Calculated properties

Calculations on BaLaAgTe2Se [Cmcm] with r²SCAN+rVV10 yield a maximum phonon wavenumber of 179 1/cm, an ωLO,max at Γ of 179 1/cm, an average phonon wavenumber of 97 1/cm, a Debye temperature ΘD based on the mean phonon frequency ⟨ω⟩ of 187 K, a largest phonon band gap of 0 1/cm and a zero-point vibrational energy of 18.1 meV atom⁻¹. With r²SCAN+U, we obtain for KMnO5Pa [C2/c] an effective mass of conduction electrons along a direction inclined 20° to the reciprocal lattice vector a* of 2.0 m₀, an electron effective mass along b of 8.8 m₀ and an electron effective mass in a direction tilted 20 degrees from the c axis of 11 m₀. Calculations on Ta3Te [Pm-3n] with SevenNet-l3i5 (machine-learned potential) yield a B0 of 186 GPa. Calculations on CuFe4Hf [F-43m] with r²SCAN + SOC yield a spin magnetisation of 1.31 T. With HSE06 with spin-orbit coupling where it matters, over all directions, we obtain for AgNbS2 [R3m] (carriers: both) an electron effective mass m* of 0.34 m₀. Calculations on BaMg5Si3 [Cmcm] with r²SCAN + SOC (remark: The undoped crystal's own electrons and holes change the coefficient by 10 μV/K or more up to 10¹⁹ per cm³ at 300 K, up to 10²⁰ at 600 K and up to 10²⁰ at 900 K, and the second set's often at heavier doping and lower temperature too. Those values, of which some even have their sign reversed, hang on the overlap, and on giving electrons and holes the same relaxation time. r2SCAN can close a real gap. HSE06 gives these bands a gap of 0.07 eV) yield an undoped electrical conductivity over relaxation time at 300 K of 3.0 ×10¹⁸ per Ω m s, an undoped electrical conductivity over relaxation time at 600 K of 7.8 ×10¹⁸ per Ω m s and an undoped electrical conductivity over relaxation time at 900 K of 14 ×10¹⁸ per Ω m s. With r²SCAN+rVV10, we obtain for melt-quenched amorphous Al0.59Y0.29Hf0.12Ox (remark: a learned potential made the glass; this method failed its lab check; its conductivities tend to be low) a thermal conductivity at 600 K from Allen-Feldman theory of 1.18 W/(m·K). Calculations on Bi7Cu4S12 [C2/m] with r²SCAN yield a volume per atom of 23 Å³/atom. In experiments on it, the volume is 22.27 Å³/atom (diffraction). Calculations on CoS5Zn4 [I-4] with r²SCAN yield a computed energy band gap of 1.8 eV. With r²SCAN+rVV10, we obtain for Cl6CsInNb [C2/c] a ΔE_hull of 119 meV atom⁻¹, a cohesive energy (E_coh) of 3.64 eV/atom and a crystal density of 3.21 g/cc. Calculations on the complex formed by a strontium substitutional on zirconium and a strontium substitutional on zirconium in baddeleyite (O2Zr) with r²SCAN yield a metastable E(−3/−4) - E_VBM of 1.00 eV. Calculations on Al2NiPt [P4/mmm] (+1.6% uniaxial strain along [001], other dimensions held) with r²SCAN yield a N(E) within ~0.2 eV of EF of 0.423 states/eV per atom, a mean Fermi velocity ⟨vF⟩ of 6.503 10⁵ m/s, a strain energy of 2.438 meV atom⁻¹ and a σ (uniaxial, tension positive) of 3.556 GPa. Calculations on CsLi2Cl3 [Pbcn] with r²SCAN+rVV10 yield a maximum phonon wavenumber of 454 1/cm, an ωLO,max at Γ of 454 1/cm, an average phonon wavenumber of 192 1/cm, a Debye temperature ΘD based on the mean phonon frequency ⟨ω⟩ of 368 K, a largest phonon band gap of 110 1/cm and a zero-point vibrational energy of 35.6 meV atom⁻¹. Calculations on Al2MgPd2 [P4/mbm] with r²SCAN yield a principal EFG component Vzz at the Mg site of 2.64 ×10²¹ V/m², a ηQ(Mg) of 0.00, a magnitude of the Mg quadrupole coupling constant of 12.7 MHz, a Mg NQR frequency ν_NQR (highest line) of 3.81 MHz, a principal EFG component Vzz at the Pd site of 4.89 ×10²¹ V/m² and a ηQ(Pd) of 0.77. With GGA-PBEsol, we obtain for N3Ti4 [R-3m] (remark: doubtful: the cell is unstable against strain in DFT) a C11 of 475.1 GPa, a C12 of 124.1 GPa, a C13 of 125.5 GPa, a C33 of 451.6 GPa and a C44 of -145.8 GPa. With r²SCAN, we obtain for a-HfO2 with a CoSn metal gate (remark: a learned potential made the glass; this method failed a lab check: effective work function on HfO₂) an effective work function of the metal on the dielectric of 4.40 eV. Calculations on rock-salt ThC [Fm-3m] with HSE yield a volume per atom of 19 Å³/atom. Calculations on Si-I with HSE yield a computed energy band gap of 1.2 eV. Experimentally, it has a band gap of 1.1 eV (crystalline). Calculations on S2Sb [P21] with r²SCAN+rVV10 yield a crystal density of 4.28 g/cc, an energy relative to competing phases of 21 meV atom⁻¹ and a cohesive energy (E_coh) of 3.23 eV/atom. Calculations on electrons in Se4Sn3Sr [Pm] with r²SCAN + SOC (remark: The undoped crystal's own electrons and holes change the coefficient by 10 μV/K or more up to 10¹⁸ per cm³ at 900 K, and the second set's often at heavier doping and lower temperature too. Those values hang on the gap, and on giving electrons and holes the same relaxation time. r2SCAN usually makes a gap too narrow. HSE06 gives these bands a gap of 0.83 eV) yield a thermopower at 300 K for a doping level of 1e+18 cm⁻³ of -423 μV K⁻¹, a thermopower at 300 K for a doping level of 1e+19 cm⁻³ of -250 μV K⁻¹, a thermopower at 300 K for a doping level of 1e+20 cm⁻³ of -112 μV K⁻¹ and a thermopower at 300 K for a doping level of 1e+21 cm⁻³ of -30 μV K⁻¹. With HSE, we obtain for FrLi3Te2 [C2/m] a computed minimum direct band gap of 3.15 eV, a bandgap calculated with spin–orbit coupling (SOC) of 2.90 eV and a computed smallest direct gap including spin–orbit coupling (SOC) of 2.90 eV. Calculations on MoW [C2/m] with r²SCAN yield an elastic stiffness constant C44 of 126 GPa, an elastic stiffness constant C55 of 143 GPa, an elastic stiffness constant C66 of 129 GPa, an elastic stiffness constant C15 of 19.8 GPa, an elastic stiffness constant C25 of 1.0 GPa and an elastic stiffness constant C35 of -19.5 GPa. Calculations on SrIn3 [Cmcm] with r²SCAN yield a wavelength of the reflectance dip of 460 nm and a reflectivity at the dip wavelength of 63 %. Calculations on neutral interstitial hydrogen in Mo3S6Se2V [P-6m2] (36-atom cell) with HSE (remark: doubtful) yield a total spin moment per cell of 0.500 Bohr magnetons and a maximum site-projected spin moment of 0.254 Bohr magnetons.